Simulation summary

PTO (PbTiO3) (P4mm)
functional: GW (G₀W₀@PBE)
theoretical smallest direct gap: 3.890 eV

orthorhombic silicon disulfide, -1.2% (100) biaxial strain
functional: GW (G₀W₀@PBE)
theoretical smallest direct gap: 4.723 eV

GaAl2N3 (P3m1)
functional: WC
theoretical smallest direct gap: 2.944 eV
measured: GaAl2N3 (alloy, P63mc): band gap 4.87 eV (film, optical transmittance and reflectance)

AlBPSb (P3m1), at 6 GPa
functional: DFT-PBEsol
theoretical smallest direct gap: 1.290 eV

Cd2STe (P-4m2)
functional: HSE06@PBE
theoretical smallest direct gap: 1.236 eV

CuSbOSe (R3m), at 8 GPa
functional: PBE0
theoretical smallest direct gap: 2.617 eV

antifluorite potassium sulphide
functional: PBE0
theoretical smallest direct gap: 4.340 eV

AlBNP (P3m1), uniaxial [1-100] strain of -1.5%
functional: GW (G₀W₀@PBE)
theoretical smallest direct gap: 2.277 eV

Cd4SeTe3 (P3m1), -1% (0001) biaxial strain
functional: DFT-r2SCAN
theoretical smallest direct gap: 0.791 eV

HgCd3S3Se (P3m1)
functional: DFT-r2SCAN
theoretical smallest direct gap: 0.559 eV

wurtzite ZnS (P63mc), +3% biaxial strain in the (0001) plane, other dimensions held
functional: DFT-HSE06
theoretical smallest direct gap: 3.271 eV
measured: unstrained ZnS (2H, P63mc): band gap 3.91 eV (2 K, gap at Gamma)

marcasite-type OsAs2
functional: PW91
theoretical smallest direct gap: 0.895 eV

rutile magnesium fluoride, uniaxial [001] strain of +2%
functional: DFT-HSE06
theoretical smallest direct gap: 9.232 eV
measured: unstrained MgF2 (P42/mnm): optical gap 11.8 eV (single crystal)

α-beryllia
functional: HSEsol
theoretical smallest direct gap: 9.422 eV
measured: band gap 10.5 eV (wurtzite, approximate value)

ScBiAl2O6 (P4/mmm)
functional: rSCAN
theoretical smallest direct gap: 2.798 eV

W2MoO9 (Cmmm), +1.2% uniaxial strain along [010]
functional: HSE06@PBE
theoretical smallest direct gap: 2.577 eV

Mg2ZnO3 (P-3m1), +2% biaxial strain in the (0001) plane, other dimensions held
functional: HSE06@PBE
theoretical smallest direct gap: 5.091 eV

TaVO5 (P2/m)
functional: DFT-PBEsol
theoretical smallest direct gap: 1.060 eV

KLiTe (P4/nmm), at 4 GPa
functional: rev-vdW-DF2
theoretical smallest direct gap: 3.019 eV

SnGeSe2 (Pmn21)
functional: HSEsol
theoretical smallest direct gap: 1.170 eV

TiSn2GeO8 (Cmm2)
functional: DFT (LDA)
theoretical smallest direct gap: 2.140 eV

BAlP2 (R3m)
functional: TPSS
theoretical smallest direct gap: 1.631 eV

Pb2STe (R-3m)
functional: HSEsol
theoretical smallest direct gap: 0.964 eV

Janus SnSSe, isolated sheet, 1 monolayer
functional: PBE+D3(BJ)
theoretical smallest direct gap: 1.377 eV

FeSi-type RuGe
functional: DFT-PBEsol
remark: doubtful: the gap is so narrow that the bands may be crossed or inverted
theoretical smallest direct gap: 0.255 eV
measured: band gap 0.15 eV (B20 cubic, ceramic, electrical resistivity)

BN (F-43m), +3% biaxial strain in the (001) plane, other dimensions held
functional: GW (G₀W₀@PBE)
theoretical smallest direct gap: 10.38 eV
measured: BN (hexagonal (h-BN), P63/mmc): smallest direct gap 6.45 eV (film, doped, 300 K, photocurrent excitation spectroscopy)

lithium borocarbide (LiBC) (P63/mmc), +1% [1-100] uniaxial strain, lateral dimensions fixed
functional: HSE06@PBE
theoretical smallest direct gap: 1.942 eV

GaAl2NP2 (P3m1)
functional: PBE0
theoretical smallest direct gap: 1.600 eV

Cu2O (Pn-3m)
functional: DFT-HSE06
theoretical smallest direct gap: 2.099 eV
measured: band gap 2.1 eV (298 K)

cooperite (platinum monosulfide), -3% (001) biaxial strain
functional: HSE06@PBE
theoretical smallest direct gap: 1.433 eV
measured: PtS (tetragonal, B17, P42/mmc): band gap 0.64 eV (polycrystal, thermal gap, p-type)

rutile germania
functional: DFT-PBE
theoretical smallest direct gap: 1.243 eV
measured: band gap 4.68 eV (rutile)

zinc-blende AlP (F-43m)
functional: LDA (VWN)
theoretical smallest direct gap: 3.059 eV
measured: smallest direct gap 3.58 eV (zincblende, 300 K)